Computed values

Q: What does r²SCAN give for Zn₄OF₆ [P4₂/nmc]?
A: The hydrostatic pressure coefficient of the energy gap is 40.8 meV/GPa, the calculated bandgap volume deformation potential α_V is -4.18 eV, the calculated direct band gap deformation potential ∂E_g,dir/∂ln V is -1.95 eV and the modulus of hydrostatic compression is 103 GPa.

Task: estimate the r²SCAN result for strontium peroxide [C2/c].
Answer: hydrostatic pressure coefficient of the energy gap 22.9 meV/GPa, calculated bandgap volume deformation potential α_V -1.69 eV and modulus of hydrostatic compression 73.8 GPa

Task: estimate the r²SCAN result for titanium niobium oxide [Cm].
Answer: hydrostatic pressure coefficient of the energy gap -7.6 meV/GPa, calculated bandgap volume deformation potential α_V 1.22 eV, calculated direct band gap deformation potential ∂E_g,dir/∂ln V 1.18 eV and modulus of hydrostatic compression 161 GPa

Task: estimate the r²SCAN+rVV10 result for wurtz-stannite AgCd₂GaSe₄.
Answer: hydrostatic pressure coefficient of the energy gap 41.0 meV/GPa, calculated bandgap volume deformation potential α_V -2.31 eV, calculated direct band gap deformation potential ∂E_g,dir/∂ln V -2.31 eV and modulus of hydrostatic compression 56.4 GPa

Q: What does r²SCAN+rVV10 give for Ba₇I₂Br₁₂ [P6̄]?
A: The hydrostatic pressure coefficient of the energy gap is -40.3 meV/GPa, the calculated bandgap volume deformation potential α_V is 1.19 eV, the calculated direct band gap deformation potential ∂E_g,dir/∂ln V is 1.19 eV and the modulus of hydrostatic compression is 29.5 GPa.

Q: What does r²SCAN give for Cu₂MgSe₂ [R3̄m]?
A: The hydrostatic pressure coefficient of the energy gap is 61.0 meV/GPa, the calculated bandgap volume deformation potential α_V is -4.57 eV, the calculated direct band gap deformation potential ∂E_g,dir/∂ln V is -4.25 eV and the modulus of hydrostatic compression is 74.9 GPa.

Task: estimate the r²SCAN+rVV10 result for Ba₄TiP₄ [P4̄3n].
Answer: hydrostatic pressure coefficient of the energy gap -30.3 meV/GPa, calculated bandgap volume deformation potential α_V 1.38 eV, calculated direct band gap deformation potential ∂E_g,dir/∂ln V 1.38 eV and modulus of hydrostatic compression 45.4 GPa

Task: estimate the r²SCAN+U result for Mg₂FeAsO₆ [R3].
Answer: hydrostatic pressure coefficient of the energy gap 6.4 meV/GPa, calculated bandgap volume deformation potential α_V -1.19 eV, calculated direct band gap deformation potential ∂E_g,dir/∂ln V -1.55 eV, logarithmic derivative of the magnetic moment with respect to volume 0.01 and modulus of hydrostatic compression 186 GPa

Task: estimate the r²SCAN+rVV10 result for Sr2CuO2I2 [I4/mmm].
Answer: hydrostatic pressure coefficient of the energy gap 7.3 meV/GPa, calculated bandgap volume deformation potential α_V -0.20 eV, calculated direct band gap deformation potential ∂E_g,dir/∂ln V -2.03 eV, logarithmic derivative of the magnetic moment with respect to volume 0.04 and modulus of hydrostatic compression 27.7 GPa

Task: estimate the r²SCAN+rVV10 result for Ag₂In₂Te₃Se [C2].
Answer: hydrostatic pressure coefficient of the energy gap 43.3 meV/GPa, calculated bandgap volume deformation potential α_V -2.01 eV, calculated direct band gap deformation potential ∂E_g,dir/∂ln V -2.01 eV and modulus of hydrostatic compression 46.4 GPa

Q: What does r²SCAN+rVV10 give for sodium astatide [Fm3̄m]?
A: The hydrostatic pressure coefficient of the energy gap is 108 meV/GPa, the calculated bandgap volume deformation potential α_V is -1.85 eV, the calculated direct band gap deformation potential ∂E_g,dir/∂ln V is -1.85 eV and the modulus of hydrostatic compression is 17.1 GPa.

Experiment gives CuCr2O4 (I41/amd) a bulk modulus of 152 GPa (powder, 300 K, diamond-cell X-ray diffraction in helium).
Task: estimate the r²SCAN+U result for tetragonal copper chromite [I4₁/amd].
Answer: hydrostatic pressure coefficient of the energy gap 8.7 meV/GPa, calculated bandgap volume deformation potential α_V -1.59 eV, calculated direct band gap deformation potential ∂E_g,dir/∂ln V -1.91 eV, logarithmic derivative of the magnetic moment with respect to volume 0.25 and modulus of hydrostatic compression 182 GPa

Q: What does r²SCAN+U give for cobalt arsenate [P2₁/c]?
A: The hydrostatic pressure coefficient of the energy gap is 11.2 meV/GPa, the calculated bandgap volume deformation potential α_V is -1.10 eV, the calculated direct band gap deformation potential ∂E_g,dir/∂ln V is -1.72 eV, the logarithmic derivative of the magnetic moment with respect to volume is 0.04 and the modulus of hydrostatic compression is 97.9 GPa.

Task: estimate the r²SCAN result for ruarsite (RuAsS) [P21/c].
Answer: hydrostatic pressure coefficient of the energy gap 6.2 meV/GPa, calculated bandgap volume deformation potential α_V -1.03 eV, calculated direct band gap deformation potential ∂E_g,dir/∂ln V -1.83 eV and modulus of hydrostatic compression 165 GPa

Task: estimate the r²SCAN result for BaCaHfZrO₆ [F4̄3m].
Answer: hydrostatic pressure coefficient of the energy gap 13.9 meV/GPa, calculated bandgap volume deformation potential α_V -2.36 eV, calculated direct band gap deformation potential ∂E_g,dir/∂ln V -2.36 eV and modulus of hydrostatic compression 170 GPa

Q: What does r²SCAN give for Ca₃Si₂As₄ [C2/c]?
A: The hydrostatic pressure coefficient of the energy gap is -51.7 meV/GPa, the calculated bandgap volume deformation potential α_V is 2.67 eV, the calculated direct band gap deformation potential ∂E_g,dir/∂ln V is 2.67 eV and the modulus of hydrostatic compression is 51.6 GPa.

Q: What does r²SCAN give for La₃AgGeS₇ [P6₃]?
A: The hydrostatic pressure coefficient of the energy gap is -14.0 meV/GPa, the calculated bandgap volume deformation potential α_V is 0.91 eV and the modulus of hydrostatic compression is 64.9 GPa.

Q: What does r²SCAN+rVV10 give for francium chloride [Pm3̄m]?
A: The hydrostatic pressure coefficient of the energy gap is 210 meV/GPa, the calculated bandgap volume deformation potential α_V is -4.38 eV, the calculated direct band gap deformation potential ∂E_g,dir/∂ln V is -4.38 eV and the modulus of hydrostatic compression is 20.8 GPa.

In the lab, SiC (F-43m) shows a pressure slope of the gap of -4 meV/GPa (3C, indirect gap, initial slope at zero pressure, corrected for TO(X) phonon shift, optical absorption) and a bulk modulus of 224 GPa (β (cubic)).
Task: estimate the r²SCAN result for 3C-SiC [F-43m].
Answer: hydrostatic pressure coefficient of the energy gap -2.9 meV/GPa, calculated bandgap volume deformation potential α_V 0.67 eV, calculated direct band gap deformation potential ∂E_g,dir/∂ln V -1.28 eV and modulus of hydrostatic compression 227 GPa

Measurements on PbTiO3 (tetragonal perovskite, P4mm) find a bulk modulus of 85.7 GPa (X-ray diffraction).
Q: What does r²SCAN give for lead titanate [R3̄c]?
A: The hydrostatic pressure coefficient of the energy gap is -9.0 meV/GPa, the calculated bandgap volume deformation potential α_V is 1.73 eV, the calculated direct band gap deformation potential ∂E_g,dir/∂ln V is 1.81 eV and the modulus of hydrostatic compression is 192 GPa.

Q: What does r²SCAN+U give for Ca₂Mn₂O₇ [P1̄]?
A: The hydrostatic pressure coefficient of the energy gap is -9.6 meV/GPa, the calculated bandgap volume deformation potential α_V is 0.69 eV, the calculated direct band gap deformation potential ∂E_g,dir/∂ln V is 1.01 eV, the logarithmic derivative of the magnetic moment with respect to volume is 0.16 and the modulus of hydrostatic compression is 72.0 GPa.

Task: estimate the r²SCAN+rVV10 result for Ba₃SrBi₂S [Immm].
Answer: hydrostatic pressure coefficient of the energy gap -36.8 meV/GPa, calculated bandgap volume deformation potential α_V 1.17 eV, calculated direct band gap deformation potential ∂E_g,dir/∂ln V 1.19 eV and modulus of hydrostatic compression 31.8 GPa

Q: What does r²SCAN+rVV10 give for Ba₂SnTe₂Se₂ [P2₁/m]?
A: The hydrostatic pressure coefficient of the energy gap is -128 meV/GPa, the calculated bandgap volume deformation potential α_V is 3.68 eV, the calculated direct band gap deformation potential ∂E_g,dir/∂ln V is 1.46 eV and the modulus of hydrostatic compression is 28.7 GPa.

Task: estimate the r²SCAN result for RbAgO [I4/mmm].
Answer: hydrostatic pressure coefficient of the energy gap 46.7 meV/GPa, calculated bandgap volume deformation potential α_V -1.36 eV, calculated direct band gap deformation potential ∂E_g,dir/∂ln V -1.43 eV and modulus of hydrostatic compression 29.1 GPa